Simulation summary

PBEsol predicts that TiSiC2 (P-4m2) (ε_biax = -3% in the (110) plane) has a Hill-averaged shear modulus G_H of 66.60 GPa, a VRH Young's modulus of 180.8 GPa, an elastic strain energy of 16.23 meV/atom, an average in-plane stress (tensile positive) of -7.715 GPa, a ν_VRH of 0.358 and a speed of sound (longitudinal, polycrystalline) of 9.035 km/s.
r²SCAN predicts that BeMgK2P2 (Ibam) has an average volume per atom of 22.2 Å^3/atom.
r²SCAN predicts that Ag2CsAs (P4/nmm) has a mass per unit volume of 5.57 g/cm³, a signed distance to the hull of all other phases (positive above) of 4 meV/atom and a cohesion energy of 2.64 eV atom⁻¹.
PBE gives Cr (Im-3m) an electronic DOS in a window of about ±0.4 eV centered on the Fermi energy of 0.778 states/eV per atom.
r2SCAN+D4 gives tetragonal AgI (P4/nmm) an average volume per atom of 31.8 Å^3/atom. Experiment gives AgI (P6mm) a volume of 34.45 Å³/atom (diffraction).
r2SCAN+D4 predicts that half-Heusler BiPtLu has a mass per unit volume of 13.37 g/cm³, a signed distance to the hull of all other phases (positive above) of -173 meV/atom and a DOS at the Fermi level of 0.03 per eV per atom.
PBE predicts that Nb9Ru7 (Pm-3m) has a mass per unit volume of 9.90 g/cm³, a signed distance to the hull of all other phases (positive above) of 7 meV/atom, a cohesion energy of 7.09 eV atom⁻¹ and a DOS at the Fermi level of 1.23 per eV per atom.
PBE gives Ru2TaTi (Fm-3m) a formation energy per atom of -0.54 eV atom⁻¹.
PBE predicts that Al2BaTe4 (Cccm) has an average volume per atom of 36.6 Å^3/atom. Experiment gives Al2BaTe4 (P4/nbm) a volume of 34.77 Å³/atom (diffraction).
r2SCAN+U+rVV10 gives FePO4·H2O (C2/c) a maximum atomic magnetic moment μ_max of 3.99 Bohr magnetons, a volume magnetization μ_0M of 0.00 T and an E(lowest non-FM order) − E(FM) of -23 meV per magnetic atom.
r²SCAN predicts that Mg2GdTlO5 (Cmcm) has a maximum atomic magnetic moment μ_max of 6.83 Bohr magnetons, a volume magnetization μ_0M of 0.00 T and an E(lowest non-FM order) − E(FM) of -1 meV per magnetic atom.
LDA predicts that ZnBeS2 (P3m1) (-2% axial strain in the [0001] direction) has a calculated minimum vertical band gap of 3.350 eV.
r2SCAN+U predicts that FeAgLi2O4 (I-4m2) has a maximum atomic magnetic moment μ_max of 3.95 Bohr magnetons, a volume magnetization μ_0M of 0.00 T and an E(lowest non-FM order) − E(FM) of -176 meV per magnetic atom.
r²SCAN gives GaLa3 (111) (Pm-3m) a workfunction of 2.99 eV.
CHGNet 0.3.0 (machine-learned potential) gives ordered Hf0.5Ti0.5GeSi (F222) (ε_biax = -1.6% in the (010) plane) an elastic strain energy of 4.365 meV/atom and an average in-plane stress (tensile positive) of -2.544 GPa.
PBE gives IrRe (Pmma) a mass per unit volume of 21.58 g/cm³, a signed distance to the hull of all other phases (positive above) of -109 meV/atom, a cohesion energy of 7.88 eV atom⁻¹ and a DOS at the Fermi level of 0.52 per eV per atom.
HSE06 gives C3N4 (P-6m2) a calculated direct band gap of 2.50 eV.
LDA gives Rh5Ra2B4 (Fmmm) an absorption length at 30.4 nm (TDDFT) of 21.2 nm, an absorption length at 58.4 nm (TDDFT) of 5.6 nm, a R(30.4 nm) from TDDFT of 0.82 % and a R(58.4 nm) from TDDFT of 20.3 %.
r2SCAN+rVV10 predicts that CdNaBr3 (R-3) has a mass per unit volume of 4.38 g/cm³, a signed distance to the hull of all other phases (positive above) of 24 meV/atom and a cohesion energy of 2.71 eV atom⁻¹.
PBEsol+DMFT at 600 K with a fixed double counting gives Co3Ni2Rh (P-62m) (double counting: fixed, kelvin: 600) a proportion of states on the magnetic ions at the poorer edge of the DMFT band gap, defined as 0 if the gap is absent or set by a broad band of 0.0 %.
r²SCAN gives Cu6Na4O5 (P-62c) a mass per unit volume of 4.49 g/cm³, a signed distance to the hull of all other phases (positive above) of 62 meV/atom and a cohesion energy of 3.72 eV atom⁻¹.
MACE-MPA-0 (machine-learned potential) gives a Sb_P center in chalcopyrite-type NaPN2 (1 out of 8) an energy of substitution of 3.92 eV.
PBE predicts that HfCoAs (Pnma) (no spin) has a mass per unit volume of 11.56 g/cm³, a cohesion energy of 5.59 eV atom⁻¹ and a DOS at the Fermi level of 0.12 per eV per atom.
LDA gives CoZrAs (F-43m) a lowest zone-center optical phonon frequency (negative if imaginary) of 227.2 1/cm.